When BaMgPd₂Cd₂ (space group P-3m1) is calculated with hybrid DFT (HSE06) (remark: without LO-TO splitting), the maximum zone-center phonon frequency (no LO-TO splitting) is 191 1/cm. When TaNb2Mo2Rh (space group I4mm) (at 16 GPa) is calculated with DFT (r2SCAN), the lowest zone-centre optic mode frequency (negative when imaginary) is 80.30 1/cm. We ran DFT (r2SCAN) on AgCd2AlSe4 (space group I-42m) and found that its elastic stiffness c33 is 65.08 GPa, its elastic stiffness c44 is 23.45 GPa, its Hill-averaged Poisson ratio is 0.363, its polycrystalline longitudinal elastic wave velocity vl is 3.842 km s⁻¹, its transverse sound velocity vt of the polycrystalline aggregate is 1.784 km s⁻¹ and its θD from the mean sound velocity is 200.1 K. We ran DFT (r2SCAN) on SrMg₂P₂ (space group P-3m1) and found that its electron effective mass for density of states calculations is 1.4 m0, its effective DOS Nc (T = 300 K) is 4.1e+19 cm⁻³, its gap to the next-higher conduction band is 1.52 eV, its hole effective mass is 0.71 m0, its mh* (DOS) is 1.8 m0 and its NV (300 K) is 5.9e+19 cm⁻³. We ran DFT (r2SCAN) on Sr₆CuRu₂O₁₂ (space group C2/m) (300 K) and found that its cubic-to-harmonic force ratio in percent at classical thermal displacements is 16 and its four-phonon scattering as a percentage of all scattering of heat-carrying phonons is 19. When ZrFe2Al5 (space group Cmme) is calculated with DFT (r2SCAN), the density of states at the Fermi level is 0.50 per eV per atom. When Fe₄Rh₅Pt (space group P4/mmm) is calculated with DFT (r2SCAN), the closest Fe–Rh contact distance is 2.51 Å and the closest Rh–Pt contact distance is 2.79 Å. When the (N_O + Si_Al) complex in α-aluminium oxide is calculated with hybrid DFT (HSE06), the (2-/0) transition level above the valence band is 7.28 eV and the (2-/0) transition level below the conduction band is 0.82 eV. We ran DFT (r2SCAN) on KNa₂O(OH) (space group I4mm) and found that its mean K Bader volume is 20.6 Å3, its mean Na Bader volume is 8.4 Å3, its mean O Bader volume is 20.1 Å3 and its mean H Bader volume is 1.7 Å3. We ran r2SCAN+rVV10 with HSE06 band edges on the point defect V_Sc in spinel CdSc₂Se₄ (at the allowed chemical potentials that minimize its formation energy) (remark: further charges may be stable) and found that its formation energy at the VBM for charge state +3 is 2.10 eV, its formation energy at the VBM for charge state +2 is 1.98 eV, its formation energy at the VBM for charge state +1 is 2.16 eV, its formation energy at the VBM for charge state -1 is 3.59 eV, its formation energy at the VBM for charge state -2 is 4.09 eV and its formation energy at the VBM for charge state -3 is 4.92 eV. When K₃FeNp₂O₉ (space group P-3m1) is calculated with DFT (r2SCAN), the separation of the two highest valence bands in the VBM spin channel is 0.00 eV. When rutile hafnium dioxide (biaxial ε∥ = +1%, (001) plane) is calculated with DFT (r2SCAN), the calculated smallest direct gap is 4.453 eV. As measured, unstrained HfO2 (monoclinic, P21/c) has a smallest direct gap of 5.61 eV (powder, 300 K, diffuse reflectance).